ZnSb in Imm2 | r²SCAN+rVV10 | energy above hull: 39 meV/atom | cohesive energy: 2.26 eV/atom | states at Fermi level: 0.25 per eV per atom | unenhanced Sommerfeld coefficient: 1.18 mJ/(mol K²) | density: 6.13 g/cm³ | formation energy with spin-orbit coupling: -0.017 eV/atom [experiment: ZnSb (orthorhombic Pbca): formation enthalpy -14 kJ/mol, or -0.07 eV/atom; ZnSb (orthorhombic, Pbca): density 6.41 g/cm³ (specific gravity)]
MnTiGe2 in Pbam, No. 55 | r2SCAN | energy above hull: 36 meV/atom | cohesive energy: 4.32 eV/atom | states at Fermi level: 0.44 per eV per atom | unenhanced Sommerfeld coefficient: 4.16 mJ/(mol K²) | density: 6.95 g/cm³
Ga5Rh6Mg in Immm, No. 71 | r2SCAN | energy above hull: 0.0 meV/atom | cohesive energy: 4.82 eV/atom | states at Fermi level: 0.15 per eV per atom | unenhanced Sommerfeld coefficient: 4.2 mJ/(mol K²) | density: 10.06 g/cm³
CuPt6Ba2Si in R-3m, No. 166 | r2SCAN | energy above hull: 81 meV/atom | cohesive energy: 5.37 eV/atom | states at Fermi level: 0.35 per eV per atom | unenhanced Sommerfeld coefficient: 8.2 mJ/(mol K²) | density: 12.27 g/cm³ | formation energy with spin-orbit coupling: -0.652 eV/atom
Y2RhAgC in P4/mmm | r2SCAN | energy above hull: 45 meV/atom | cohesive energy: 5.36 eV/atom | states at Fermi level: 0.28 per eV per atom | unenhanced Sommerfeld coefficient: 3.35 mJ/(mol K²) | density: 6.89 g/cm³
Sc6AuSe3S2 in C2/m, No. 12 | r2SCAN | energy above hull: 46 meV/atom | cohesive energy: 5.17 eV/atom | states at Fermi level: 0.41 per eV per atom | unenhanced Sommerfeld coefficient: 11.5 mJ/(mol K²) | density: 5.38 g/cm³ | formation energy with spin-orbit coupling: -1.761 eV/atom
Zr4VGa3 in I4/mcm | r2SCAN | energy above hull: 23 meV/atom | cohesive energy: 5.04 eV/atom | states at Fermi level: 0.55 per eV per atom | unenhanced Sommerfeld coefficient: 10.48 mJ/(mol K²) | density: 6.85 g/cm³
RbNiS2O6 in R-3, No. 148 | r²SCAN+U | energy above hull: 236 meV/atom | states at Fermi level: 0.03 per eV per atom | unenhanced Sommerfeld coefficient: 0.6 mJ/(mol K²) | density: 3.37 g/cm³
Sr4Cu3Mn2O4Se4 in C222 | r2SCAN | energy above hull: 38 meV/atom | cohesive energy: 4.60 eV/atom | states at Fermi level: 0.07 per eV per atom | unenhanced Sommerfeld coefficient: 2.5 mJ/(mol K²) | density: 5.83 g/cm³
Ni3Ir in P63/mmc | r2SCAN | energy above hull: 54 meV/atom | cohesive energy: 5.23 eV/atom | states at Fermi level: 1.33 per eV per atom | unenhanced Sommerfeld coefficient: 12.52 mJ/(mol K²) | density: 13.13 g/cm³ | formation energy with spin-orbit coupling: 0.037 eV/atom
Pd4Zn3Al in I4/mmm | r2SCAN | energy above hull: 12 meV/atom | cohesive energy: 3.72 eV/atom | states at Fermi level: 0.37 per eV per atom | unenhanced Sommerfeld coefficient: 6.88 mJ/(mol K²) | density: 9.63 g/cm³
RhLaGe in P21/c, No. 14 | r2SCAN | energy above hull: 116 meV/atom | cohesive energy: 5.29 eV/atom | states at Fermi level: 0.73 per eV per atom | unenhanced Sommerfeld coefficient: 5.16 mJ/(mol K²) | density: 7.90 g/cm³
Li3Au3In2 in R3m | r2SCAN | energy above hull: 11 meV/atom | cohesive energy: 2.96 eV/atom | states at Fermi level: 0.27 per eV per atom | unenhanced Sommerfeld coefficient: 5.04 mJ/(mol K²) | density: 10.04 g/cm³ | formation energy with spin-orbit coupling: -0.492 eV/atom
Mn2AsP in Pmmn | r2SCAN | energy above hull: 11 meV/atom | cohesive energy: 3.67 eV/atom | states at Fermi level: 0.45 per eV per atom | unenhanced Sommerfeld coefficient: 4.24 mJ/(mol K²) | density: 5.65 g/cm³
TbMn6Sn6 in P6/mmm | r2SCAN | energy above hull: 5 meV/atom | states at Fermi level: 0.62 per eV per atom | unenhanced Sommerfeld coefficient: 19.1 mJ/(mol K²) | density: 7.79 g/cm³ | net moment without 4f moments: 20.90 μB per formula unit | formation energy with spin-orbit coupling: -0.193 eV/atom
ordered Sc3AsSe0.5S1.5 in C2/m, No. 12 | r2SCAN | energy above hull: 18 meV/atom | cohesive energy: 5.35 eV/atom | states at Fermi level: 0.42 per eV per atom | unenhanced Sommerfeld coefficient: 5.94 mJ/(mol K²) | density: 4.32 g/cm³
Zn3PtY3 in Imm2, No. 44 | r2SCAN | energy above hull: 63 meV/atom | cohesive energy: 3.84 eV/atom | states at Fermi level: 0.75 per eV per atom | unenhanced Sommerfeld coefficient: 12.39 mJ/(mol K²) | density: 7.07 g/cm³ | formation energy with spin-orbit coupling: -0.632 eV/atom
Mn2Co2IrPtGa2 in P-4m2 | r2SCAN | energy above hull: 0.0 meV/atom | cohesive energy: 4.76 eV/atom | states at Fermi level: 0.33 per eV per atom | unenhanced Sommerfeld coefficient: 6.24 mJ/(mol K²) | density: 11.95 g/cm³ | formation energy with spin-orbit coupling: -0.455 eV/atom
Al3Pt4Mn in R-3m, No. 166 | r2SCAN | energy above hull: 81 meV/atom | cohesive energy: 5.53 eV/atom | states at Fermi level: 0.28 per eV per atom | unenhanced Sommerfeld coefficient: 5.36 mJ/(mol K²) | density: 13 g/cm³ | formation energy with spin-orbit coupling: -0.909 eV/atom
Cr5Te6Se2 in C2/m | r2SCAN | energy above hull: 25 meV/atom | cohesive energy: 3.29 eV/atom | states at Fermi level: 0.36 per eV per atom | unenhanced Sommerfeld coefficient: 11.0 mJ/(mol K²) | density: 6.17 g/cm³ | formation energy with spin-orbit coupling: -0.514 eV/atom
IrAlCaO6 in P-31c, No. 163 | r2SCAN | energy above hull: 70 meV/atom | cohesive energy: 5.27 eV/atom | states at Fermi level: 0.22 per eV per atom | unenhanced Sommerfeld coefficient: 4.77 mJ/(mol K²) | density: 5.41 g/cm³ | formation energy with spin-orbit coupling: -1.963 eV/atom
Au3Mg2 in Fdd2, No. 43 | r2SCAN | energy above hull: 30 meV/atom | cohesive energy: 3.24 eV/atom | states at Fermi level: 0.27 per eV per atom | unenhanced Sommerfeld coefficient: 3.20 mJ/(mol K²) | density: 12.13 g/cm³ | formation energy with spin-orbit coupling: -0.513 eV/atom
Cm5PS4 in R-3m, No. 166 | r2SCAN | energy above hull: 11 meV/atom | cohesive energy: 5.48 eV/atom | states at Fermi level: 0.44 per eV per atom | unenhanced Sommerfeld coefficient: 1.24 ×10⁻⁴ k_B/K per atom | density: 10.2 g/cm³ | net moment: 0.00 μB per formula unit
TiP-type hafnium phosphide (HfP) in P63/mmc, No. 194 | r2SCAN | energy above hull: 0.0 meV/atom | cohesive energy: 6.31 eV/atom | states at Fermi level: 0.27 per eV per atom | unenhanced Sommerfeld coefficient: 1.28 mJ/(mol K²) | density: 9.68 g/cm³ | formation energy with spin-orbit coupling: -1.436 eV/atom [experiment: density 9.78 g/cm³ (hexagonal, theoretical density)]